DFT results

According to r2SCAN+rVV10, C₄H₇O₂N [P2₁] has a calculated minimum direct band gap of 5.22 eV.
According to r2SCAN+rVV10, SnBS₃ [P2₁/c] has a calculated minimum direct band gap of 2.00 eV and a calculated Eg (with SOC) of 1.93 eV.
According to DFT-HSE06, the bismuth copper sulfide Bi₄Cu₄S₉ [Pnma] has a calculated minimum direct band gap of 1.55 eV and a calculated Eg (with SOC) of 0.98 eV.
According to DFT-HSE06, the silver indium fluoride Ag₃InF₆ [P2₁/c] has a calculated minimum direct band gap of 2.74 eV.
At the DFT-HSE06 level, CuMnO₃F [Imma] shows a calculated minimum direct band gap of 1.19 eV.
According to DFT-HSE06, the cesium palladium chloride Cs₃PdCl₇ [P4/mbm] has a calculated minimum direct band gap of 2.22 eV and a calculated Eg (with SOC) of 2.17 eV.
According to DFT-HSE06, the lithium neptunium tin chloride LiNpSn₂Cl₈ [P1̄] has a calculated minimum direct band gap of 3.39 eV.
Experimentally, ZnSnO3 (R-3) has a band gap of 3.7 eV (powder, optical absorption). According to DFT-HSE06, ilmenite-type ZnSnO3 [R-3] has a calculated minimum direct band gap of 3.43 eV, a calculated Eg (with SOC) of 3.36 eV and a calculated SOC-corrected minimum direct gap of 3.43 eV.
At the DFT-HSE06 level, the lithium thallium vanadium bromide LiTl₂VBr₆ [P1̄] shows a calculated minimum direct band gap of 2.72 eV and a calculated Eg (with SOC) of 2.58 eV.
According to DFT-HSE06, NaPF₆ [Fm3̄m] has a calculated minimum direct band gap of 9.80 eV and a calculated Eg (with SOC) of 9.79 eV.
According to DFT-HSE06, CsBrO4 [I41/amd] has a calculated minimum direct band gap of 5.61 eV and a calculated Eg (with SOC) of 5.62 eV.
At the GW (G0W0@r2SCAN) level, the calcium zirconium oxide Ca₂Zr₇O₁₆ [R3̄] shows a calculated minimum direct band gap of 6.14 eV, a renormalisation factor Z at the valence-band maximum of 0.76, a Z_CBM of 0.81, a calculated Eg (with SOC) of 6.01 eV and a calculated SOC-corrected minimum direct gap of 6.14 eV.